Simulation summary

[PBEsol + SOC] LaPtGe (I4₁md): plasma energy = 2.9 eV, root mean square Fermi speed = 0.35 ×10⁶ m/s, states of both spins at Fermi level = 0.59 per eV per atom, electron phonon coupling lambda = 0.86, transport electron phonon coupling = 0.95, phonon energy below which half of the transport coupling lies = 8.0 meV; vs measured: electron–phonon coupling constant = 0.67 (tetragonal LaPtSi-type, ordered ternary variant of alpha-ThSi2, by McMillan's formula, specific heat and Tc)
[DFT (r2SCAN)] Sc₂Zr₂N₃ (C2/m): plasma energy = 3.0 eV, root mean square Fermi speed = 0.40 ×10⁶ m/s, states of both spins at Fermi level = 0.30 per eV per atom, electron phonon coupling lambda = 0.32, transport electron phonon coupling = 0.32, phonon energy below which half of the transport coupling lies = 31 meV
[PBEsol + SOC] 1T-TiTe₂: plasma energy (a) = 3.8 eV, plasma energy (c) = 2.0 eV
[DFT (r2SCAN)] Sc₅As₄Se (Immm): plasma energy (a) = 3.4 eV, plasma energy (b) = 3.6 eV, plasma energy (c) = 3.0 eV
[DFT (PBEsol)] FeIr₄ (I4/m): plasma energy (carriers by spin, each) = 3.0 eV, states at Fermi level (carriers by spin, each) = 0.47 per eV per atom, electron phonon coupling lambda (carriers by spin, each) = 0.44, transport electron phonon coupling (carriers by spin, each) = 0.45
[PBEsol + SOC] L12 LaTl₃ (Pm3̄m): plasma energy = 4.6 eV, root mean square Fermi speed = 0.55 ×10⁶ m/s, coupling weighted logarithmic mean phonon energy = 7.3 meV, coupling weighted root mean square phonon energy = 8.5 meV, lambda times mean square phonon energy = 48 meV², phonon energy below which half of lambda lies = 7.1 meV
[PBEsol + SOC] CrB-type ThCo: plasma energy = 5.0 eV, root mean square Fermi speed = 0.52 ×10⁶ m/s, states of both spins at Fermi level = 0.69 per eV per atom, electron phonon coupling lambda = 0.41, transport electron phonon coupling = 0.40, phonon energy below which half of the transport coupling lies = 11 meV
[DFT (r2SCAN)] Heusler YAu₂In (Fm3̄m): plasma energy = 6.4 eV, root mean square Fermi speed = 0.92 ×10⁶ m/s, states of both spins at Fermi level = 0.39 per eV per atom, electron phonon coupling lambda = 0.72, transport electron phonon coupling = 0.73, phonon energy below which half of the transport coupling lies = 5.0 meV
[DFT (r2SCAN)] YGe2 (Cmmm): plasma energy (a) = 3.8 eV, plasma energy (b) = 2.9 eV, plasma energy (c) = 4.1 eV
[PBEsol + SOC] L12 ScIr3 (Pm-3m): plasma energy = 5.7 eV, root mean square Fermi speed = 0.39 ×10⁶ m/s, states of both spins at Fermi level = 1.19 per eV per atom, electron phonon coupling lambda = 0.71, transport electron phonon coupling = 0.69, phonon energy below which half of the transport coupling lies = 15 meV
[PBEsol + SOC] CaLaPt₂ (Amm2): plasma energy (a) = 4.2 eV, plasma energy (b) = 4.1 eV, plasma energy (c) = 3.5 eV
[DFT (r2SCAN)] LaNi₂Ga₅ (Immm): plasma energy = 5.0 eV, root mean square Fermi speed = 0.72 ×10⁶ m/s, coupling weighted logarithmic mean phonon energy = 13 meV, coupling weighted root mean square phonon energy = 16 meV, lambda times mean square phonon energy = 89 meV², phonon energy below which half of lambda lies = 13 meV
[DFT (r2SCAN)] TiS (P6₃/mmc): plasma energy = 3.4 eV, root mean square Fermi speed = 0.27 ×10⁶ m/s, states of both spins at Fermi level = 0.86 per eV per atom, electron phonon coupling lambda = 0.56, transport electron phonon coupling = 0.60, phonon energy below which half of the transport coupling lies = 23 meV
[DFT (PBEsol)] ThCr2Si2 (I4/mmm): plasma energy (carriers by spin, each) = 1.7 eV, states at Fermi level (carriers by spin, each) = 0.53 per eV per atom, electron phonon coupling lambda (carriers by spin, each) = 0.56, transport electron phonon coupling (carriers by spin, each) = 0.57
[PBEsol + SOC] La3Mg3Pt2Cu (P-62m): plasma energy (a) = 2.5 eV, plasma energy (c) = 3.9 eV
[DFT (r2SCAN)] YNiP (P6₃/mmc): plasma energy = 3.7 eV, root mean square Fermi speed = 0.42 ×10⁶ m/s, coupling weighted logarithmic mean phonon energy = 20 meV, coupling weighted root mean square phonon energy = 24 meV, lambda times mean square phonon energy = 190 meV², phonon energy below which half of lambda lies = 19 meV
[DFT (r2SCAN)] Y₂Mg₂Ru (I4/mmm): plasma energy (a) = 4.2 eV, plasma energy (c) = 5.1 eV
[PBEsol + SOC] LiPtGa₂ (Fm3̄m): plasma energy = 6.6 eV, root mean square Fermi speed = 1.02 ×10⁶ m/s, states of both spins at Fermi level = 0.23 per eV per atom, electron phonon coupling lambda = 0.45, transport electron phonon coupling = 0.44, phonon energy below which half of the transport coupling lies = 10 meV
[DFT (r2SCAN)] ZrNi2Si2 (I4/mmm): plasma energy (a) = 4.7 eV, plasma energy (c) = 6.5 eV
[DFT (r2SCAN)] CaNiCu (Imma): plasma energy = 3.6 eV, root mean square Fermi speed = 0.49 ×10⁶ m/s, coupling weighted logarithmic mean phonon energy = 15 meV, coupling weighted root mean square phonon energy = 17 meV, lambda times mean square phonon energy = 48 meV², phonon energy below which half of lambda lies = 16 meV
[DFT (r2SCAN)] LaNi₂As₂ (P4/nmm): plasma energy (a) = 4.0 eV, plasma energy (c) = 2.8 eV
[DFT (r2SCAN)] CuAl (Pnma): plasma energy = 7.0 eV, root mean square Fermi speed = 1.09 ×10⁶ m/s, coupling weighted logarithmic mean phonon energy = 18 meV, coupling weighted root mean square phonon energy = 24 meV, lambda times mean square phonon energy = 160 meV², phonon energy below which half of lambda lies = 17 meV
[PBEsol + SOC] L12 ZrPt3 (Pm-3m): plasma energy = 2.2 eV, root mean square Fermi speed = 0.50 ×10⁶ m/s, states of both spins at Fermi level = 0.12 per eV per atom, electron phonon coupling lambda = 0.06, transport electron phonon coupling = 0.05, phonon energy below which half of the transport coupling lies = 15 meV
[DFT (r2SCAN)] BaIr₂GaAs (I4mm): plasma energy = 3.0 eV, root mean square Fermi speed = 0.60 ×10⁶ m/s, states of both spins at Fermi level = 0.20 per eV per atom, electron phonon coupling lambda = 0.18, transport electron phonon coupling = 0.20, phonon energy below which half of the transport coupling lies = 11 meV
[PBEsol + SOC] Sr₂Pb₃ (P4/mbm): plasma energy (a) = 3.1 eV, plasma energy (c) = 2.9 eV
[DFT (r2SCAN)] YCuIn (P6̄2m): plasma energy (a) = 2.5 eV, plasma energy (c) = 5.5 eV
[DFT (r2SCAN)] LaPdSb₂ (P4/nmm): plasma energy = 3.7 eV, root mean square Fermi speed = 0.43 ×10⁶ m/s, coupling weighted logarithmic mean phonon energy = 5.1 meV, coupling weighted root mean square phonon energy = 8.2 meV, lambda times mean square phonon energy = 110 meV², phonon energy below which half of lambda lies = 4.0 meV
[DFT (r2SCAN)] Ru (P63/mmc): plasma energy = 8.5 eV, root mean square Fermi speed = 0.60 ×10⁶ m/s, states of both spins at Fermi level = 1.05 per eV per atom, electron phonon coupling lambda = 0.89, transport electron phonon coupling = 0.96, phonon energy below which half of the transport coupling lies = 18 meV; vs measured: Ru (hcp, P63/mmc): electron–phonon coupling constant = 0.47
[DFT (r2SCAN)] Ag₅Al₃ (C2/m): plasma energy = 6.7 eV, root mean square Fermi speed = 1.09 ×10⁶ m/s, coupling weighted logarithmic mean phonon energy = 15 meV, coupling weighted root mean square phonon energy = 21 meV, lambda times mean square phonon energy = 120 meV², phonon energy below which half of lambda lies = 14 meV
[DFT (PBEsol)] Zr2Fe3Si (P63/mmc): plasma energy (carriers by spin, majority) = 2.5 eV, states at Fermi level (carriers by spin, majority) = 0.36 per eV per atom, electron phonon coupling lambda (carriers by spin, majority) = 0.37, transport electron phonon coupling (carriers by spin, majority) = 0.37, plasma energy (carriers by spin, minority) = 2.0 eV, states at Fermi level (carriers by spin, minority) = 0.26 per eV per atom
[PBEsol + SOC] Zr₄InSnC₂ (P6̄m2): plasma energy = 3.7 eV, root mean square Fermi speed = 0.54 ×10⁶ m/s, states of both spins at Fermi level = 0.32 per eV per atom, electron phonon coupling lambda = 0.24, transport electron phonon coupling = 0.25, phonon energy below which half of the transport coupling lies = 21 meV
[PBEsol + SOC] ThPtIn (P6̄2m): plasma energy = 2.6 eV, root mean square Fermi speed = 0.35 ×10⁶ m/s, coupling weighted logarithmic mean phonon energy = 8.5 meV, coupling weighted root mean square phonon energy = 10 meV, lambda times mean square phonon energy = 39 meV², phonon energy below which half of lambda lies = 9.1 meV